| compound | symmetry | case | experiment | functional | remark | result |
|---|---|---|---|---|---|---|
| Hf2Ir2Au | P4/mbm | - | - | r²SCAN | - | V/N 18.0 Å^3/atom |
| CdGaPS | R3m | Cd vacancy, in the growth that favours it most | - | r²SCAN with HSE06 band edges | further charges may be stable | defect formation energy at the valence band maximum (q = +4) 3.12 eV; defect formation energy at the valence band maximum (q = +3) 2.78 eV; defect formation energy at the valence band maximum (q = +2) 2.36 eV; defect formation energy at the valence band maximum (q = +1) 2.33 eV; defect formation energy at the valence band maximum (q = 0) 2.59 eV; defect formation energy at the valence band maximum (q = -1) 2.68 eV |
| Zr-Si-O glass (cation ratio Zr:Si = 88:12) | - | - | - | r²SCAN with HSE06's shift | a learned potential made the glass | theoretical band gap energy by the Tauc method 5.124 eV; refractive index at 633 nm 2.135 |
| triclinic LiC2HO2 | P-1 | - | a = 3.339, b = 4.93, c = 7.474 Å (120 K, X-ray diffraction, on the paper's own axes) | HSE | - | length of lattice vector a 3.383 Å; lattice parameter b 4.977 Å; c-axis lattice parameter 7.484 Å; mass density 1.766 g/cm^3; average nearest-neighbor distance 1.312 Å; smallest interatomic separation 1.083 Å |
| orthorhombic GePSe | Pnna | - | - | HSE | - | theoretical band-gap energy 2.21 eV |
| orthorhombic Mg2BN2Cl | Pbca | - | - | r²SCAN | - | number of electrons in occupied 2p states per B atom 1.4; centre of gravity of the occupied B 2p states with respect to the top of the valence band -2.90 eV; number of electrons in occupied 2p states per N atom 4.6; centre of gravity of the occupied N 2p states with respect to the top of the valence band -1.99 eV; number of electrons in occupied 3p states per Cl atom 5.7; centre of gravity of the occupied Cl 3p states with respect to the top of the valence band -2.60 eV |
| rhombohedral Ti3Sn2VP6O24 | R3 | - | - | r²SCAN+U | - | volume scaling exponent of the magnetic moment -0.08; hydrostatic bulk modulus 48.3 GPa |
| orthorhombic Zn3Y2 | Cmcm | - | - | r²SCAN | metallic, and in good metals electrons carry most of the heat | ratio of bulk to shear moduli (K/G) 1.78; P-wave velocity V_P 4.55 km/s; sound velocity v_T (shear mode) 2.58 km/s; Debye sound velocity v_D 2.87 km/s; Debye temperature 307 K; theoretical minimum κ_L 0.70 W/mK |
| cubic SnO2 | Pa-3 | lithium interstitial, at the defect's most favorable μ limit | - | r²SCAN with HSE06 band edges | - | defect formation energy at the valence band maximum (q = +1) -0.67 eV; defect formation energy at the valence band maximum (q = 0) 1.90 eV |
| Pu3TeBr7 | P3m1 | - | - | HSE | - | theoretical band-gap energy 2.61 eV |
| orthorhombic AgPSe | Pnma | - | - | r²SCAN | - | mean Bader charge on silver atoms 0.31 e; mean Bader charge on phosphorus atoms 0.13 e; mean Bader charge on selenium atoms -0.44 e |
| scheelite YLiF4 | - | geometry optimized with r2SCAN | band gap = 10.48 eV | LAK | - | theoretical band-gap energy 8.71 eV |
| tetragonal Rh4SrAs3 | P4/mmm | - | - | r²SCAN | - | Re ε_r at 633 nm wavelength -1.4; absorptive part ε_2 of the complex permittivity for 633 nm light 18 |
| trigonal Al2GaScN4 | P3m1 | ε_[0001] = -1%, uniaxial | - | HSE06+BSE | - | binding energy of the first direct exciton 0.348 eV; lowest bright exciton energy 3.975 eV; n(589 nm) with excitonic effects 2.440 |
| monoclinic YAgNa2F6 | P21/c | - | - | r²SCAN | - | average electron effective mass 0.66 m0 |
| amorphous Si77Sr14Mg9 oxide | - | - | - | r²SCAN+rVV10 | a learned potential made the glass; this method failed its lab check; its conductivities tend to be low | k_AF (T = 300 K) 0.817 W/mK; thermal diffusivity a (T = 300 K) 0.455 mm²/s |